Computed values

Ag2S in P4/nmm by r²SCAN+rVV10 shifted to the HSE06 gap -> theoretical blueshift of the absorption onset from the bandgap 1.22 eV, optical absorption edge at 10 μm⁻¹ (direct transitions only) 2.37 eV, direct absorption coefficient at 589 nm 2.5 per μm, theoretical maximum power conversion efficiency of a 0.5 μm thick solar cell from direct absorption 6.4 %
Na₆MnF₁₂ in No. 2 by r²SCAN+U -> energy separation between the spin-up and spin-down valence band maxima 0.10 eV
Cd₂GeSiP₄ in No. 82 by r²SCAN + SOC -> a-axis Seebeck coefficient αa (undoped, T = 900 K) -184 μV/K, thermopower S (undoped, c direction, 900 K) -190 μV/K
EuLiTeH in P4/nmm by PBEsol0 -> total magnetic moment per atom 1.75 Bohr magnetons per atom
MnTi₂O₆ in No. 136 by DFT-HSE06 -> maximum magnetic moment on an individual atom 2.59 Bohr magnetons, magnetization 0.00 T, ferromagnetic stabilization energy relative to the lowest competing magnetic order -4 meV per magnetic atom
Mo2GaB in P63/mmc by DFT-r2SCAN -> DOS at the Fermi level 0.48 per eV per atom
GaNbO4 in C2/m, (001) surface, ending in 2 O over Ga by DFT-r2SCAN -> surface energy per unit area 0.74 J m⁻²
HgBeSe₂ in No. 122 by DFT-r2SCAN -> average net Bader charge per Hg atom 0.44 e, average net Bader charge per Be atom 1.64 e, average net Bader charge per Se atom -1.04 e
C6H9N7O3 in P-1 by r²SCAN+rVV10 -> energy above hull (E_hull) 277 meV atom⁻¹, E_coh 4.59 eV/atom, D_calc 1.68 g/cm3
La3Si2O in P-1 by r²SCAN+rVV10 -> shear modulus μ 26 GPa, elastic modulus (E) 66 GPa
amorphous IZO (Zn:In = 54:46) by r²SCAN+rVV10 (remark: a learned potential made the glass) -> material density 6.27 g/cm3
LiCrGe₂O₆ in No. 148 by r²SCAN+U -> maximum magnetic moment on an individual atom 2.46 Bohr magnetons, magnetization 0.00 T, ferromagnetic stabilization energy relative to the lowest competing magnetic order -9 meV per magnetic atom; vs measured: LiCrGe2O6 (monoclinic pyroxene, low-temperature, P21/c): ordered moment 2.33 μB (powder, for Cr, neutron diffraction)